Calculated properties

1. Ga$_{4}$SnSb$_{2}$Te [I$\bar{4}$, #82], (110)-oriented surface: DFT (r2SCAN) surface energy 0.57 J/m²
2. V3O5F [Pmn21]: r2SCAN+U isochoric specific heat at 298 K 0.671 J/(g K)
3. zinc-blende ZnSe [F$\bar{4}$3m, #216], Ru at the Zn position, growth conditions giving the lowest defect formation energy: r2SCAN with HSE06 band edges formation energy with Fermi level in mid gap 2.48 eV
4. KBaAgHfS$_{4}$ [P$\bar{4}$2c, #112]: MACE-MPA-0 (machine-learned potential) volume 28.8 Å³ per atom
5. Y$_{2}$Mn$_{2}$CoNiGe$_{4}$ [C222, #21]: PBEsol+DMFT largest lasting moment of a d shell in the paramagnet 2.910 μB, largest instantaneous moment of a d shell 3.214 μB
6. DyMgIn [P-62m], holes: hybrid DFT (HSE06) Seebeck coefficient at 600 K (doping 1e+18 per cm³) -21 μV/K, Seebeck coefficient at 600 K (doping 1e+19 per cm³) -21 μV/K, Seebeck coefficient at 600 K (doping 1e+20 per cm³) -21 μV/K, Seebeck coefficient at 600 K (doping 1e+21 per cm³) 25 μV/K
7. AlN [Fm-3m], -2% uniaxial strain along [110]: rSCAN hole mass (harmonic mean over directions) 0.580 m_e, energy relative to the unstrained cell 6.401 meV/atom, uniaxial stress, positive in tension -12.60 GPa
8. CsCaYF6 [Imma]: r2SCAN shifted to the HSE06 gap onset of direct absorption at 1 per μm 8.18 eV, calculated onset above band gap 0.21 eV, onset of direct absorption at 10 per μm 9.57 eV, direct absorption at 589 nm 0.00 per μm, efficiency of an ideal solar cell 0.5 μm thick by direct absorption 0.0 %
9. monoclinic Ga$_{2}$S$_{3}$, S on the Ga site, 4a site at x = 0, y = 0.07, z = 0, growth conditions giving the lowest defect formation energy: r2SCAN with HSE06 band edges (remark: further charges may be stable) formation energy with Fermi level in mid gap 1.52 eV
10. hafnium zirconium vanadium selenide (Hf$_{2}$ZrVSe$_{8}$) [C2/m, #12]: rev-vdW-DF2 volume 24.4 Å³ per atom
11. Sb$_{2}$SeS$_{2}$, two-dimensional (2D) nanosheet: DFT (r2SCAN) lattice constant a 3.873 Å, lattice constant b 11.16 Å, mean distance to the nearest neighbour 2.524 Å, height between the outermost atoms 5.250 Å, shortest distance from Sb to its first shell of neighbours 2.422 Å, longest distance from Sb to its first shell of neighbours 3.220 Å
12. manganese oxide (MnO$_{2}$) [I4/m, #87]: optPBE-vdW (remark: not the ground state) largest spin moment on one atom 2.755 μB [observed: MnO2 (P42/mnm): ordered moment 2.34 μB (for Mn)]
13. GdTiGe [P4/nmm]: DFT (r2SCAN) unscreened plasma energy of free electrons 2.24 eV, least unscreened plasma energy over polarisations 0.24 eV, lowest plasmon 15.39 eV, sunlight absorbed by an opaque piece 53 %, daylight through a 10 nm film 27 %, width of hyperbolic range 0.00 eV
14. Nb$_{3}$MoRu intermetallic [Cmcm, #63], (110)-oriented surface, 8.7 Å thin film: DFT (r2SCAN) surface energy 2.84 J/m²
15. calcium molybdenum oxide (CaMoO$_{4}$) [P4/nbm, #125]: DFT (r2SCAN) density 4.33 g/cm³, energy above competing phases 43 meV/atom, cohesive energy 5.89 eV/atom [observed: CaMoO4 (phase not stated): density 4255 kg/m³, or 4.255 g/cm³ (single crystal, tetragonal 4/m)]
16. MgScGa$_{2}$ intermetallic [P4/mmm, #123]: AM05 lowest optical phonon at the zone centre (negative if imaginary) 98.48 cm⁻¹